HfTiO<sub>4</sub> [P-1], conduction-band electrons by r2SCAN+SOC (remark: The electrons are so heavy that they may hop rather than move in bands, which the calculation assumes) -> highest power factor over relaxation time (300 K) 14 ×10¹⁰ W/(m K² s), highest power factor over relaxation time (600 K) 16 ×10¹⁰ W/(m K² s), highest power factor over relaxation time (900 K) 17 ×10¹⁰ W/(m K² s)
LaH<sub>2</sub>(110) deposited on GaSe(0001) (P6<sub>3</sub>/mmc) by r2SCAN+rVV10 -> shortest distance across 3.04 Å, interface dipole -2.01 eV
VB/β-Ga<sub>2</sub>O<sub>3</sub>(010) contact by r2SCAN with HSE06 band edges (remark: this method failed its lab check) -> electron barrier 0.44 eV, hole barrier 3.75 eV
Li<sub>2</sub>O [Pnma], ε<sub>biax</sub> = -2.4% in the (001) plane by PET-OMAD-S (machine-learned potential) -> volume 7.3 Å³/atom; vs expt.: unstrained Li2O (Fm-3m): volume = 8.22 Å³/atom (diffraction)